## Cr [Im-3m]
GGA-PBEsol results
atomic volume: 11.1 Å^3/atom
observed: volume = 11.99 Å³/atom (diffraction)

## Rb2BrF [P4/mmm, No. 123]
GGA-PBE results
atomic volume: 35.5 Å^3/atom

## NaRuP [P4/nmm, No. 129]
r2SCAN+rVV10 results
atomic volume: 17.4 Å^3/atom

## BaLa2BeO5 [I4/mcm, No. 140]
GGA-PBEsol results
atomic volume: 13.7 Å^3/atom
observed: BaLa2BeO5 (P21/c): volume = 14.01 Å³/atom (diffraction)

## RuSb [P213, No. 198]
r²SCAN results
atomic volume: 18.7 Å^3/atom
observed: RuSb (Pnma): volume = 18.15 Å³/atom (diffraction)

## CaTaBO5 [C2/c, No. 15]
r²SCAN results
atomic volume: 11.0 Å^3/atom

## BaPdIn2 [Cmcm, No. 63]
r²SCAN results
atomic volume: 27.3 Å^3/atom

## NiFeO3 [R3]
r²SCAN results
atomic volume: 9.5 Å^3/atom

## CuPaN2 [R-3m, No. 166]
r2SCAN+rVV10 results
atomic volume: 15.8 Å^3/atom

## Sr2FeAuO6 [C2/m, No. 12]
r2SCAN+U results
atomic volume: 12.3 Å^3/atom

## TlFeSbI6 [P-1, No. 2]
r2SCAN+rVV10 results
atomic volume: 39.2 Å^3/atom

## ThRh2 [P63/mmc, No. 194]
GGA-PBE results
atomic volume: 19.2 Å^3/atom
observed: volume = 18.09 Å³/atom (diffraction)

## Zr8Rh9Sb9 [I-4m2, No. 119]
r²SCAN results
atomic volume: 21.4 Å^3/atom

## ordered Hf0.5Zr0.25Ti0.25N [P4mm, No. 99]
SevenNet-l3i5 (machine-learned potential) results
atomic volume: 11.4 Å^3/atom

## Rb2SrZnBi2 [R-3m, No. 166]
HSE results
atomic volume: 41.5 Å^3/atom

## B2 ScRu [Pm-3m, No. 221]
GGA-PBEsol results
atomic volume: 15.9 Å^3/atom
observed: volume = 16.43 Å³/atom (diffraction)

## Sn3S2Se [P-3m1, No. 164]
GGA-PBE results
atomic volume: 25.8 Å^3/atom

## InBP2 [P-4m2, No. 115]
DFT-LDA results
atomic volume: 17.1 Å^3/atom

## Os9Ir [R3m, No. 160]
r²SCAN results
atomic volume: 14.1 Å^3/atom

## ordered ZnSe0.4Te0.6 [R3m, No. 160]
GGA-PBEsol results
atomic volume: 25.7 Å^3/atom

## CrThI4Br2 [Immm, No. 71]
r2SCAN+U results
atomic volume: 53.9 Å^3/atom

## NbNi6Te2 [I4mm]
r²SCAN results
atomic volume: 14.8 Å^3/atom

## MnWI5 [Ama2, No. 40]
r2SCAN+U+rVV10 results
atomic volume: 39.5 Å^3/atom

## ordered Sc0.5Ga0.5N [R-3m, No. 166], biaxial ε∥ = +1%, (0001) plane
GGA-PBEsol results
atomic volume: 10.4 Å^3/atom